Computed values

| formula | functional | mean atomic volume [Å^3/atom] | experimental value |
|---|---|---|---|
| wurtzite zinc telluride | GGA-PBEsol | 28.0 | volume 27.59 Å³/atom (diffraction) |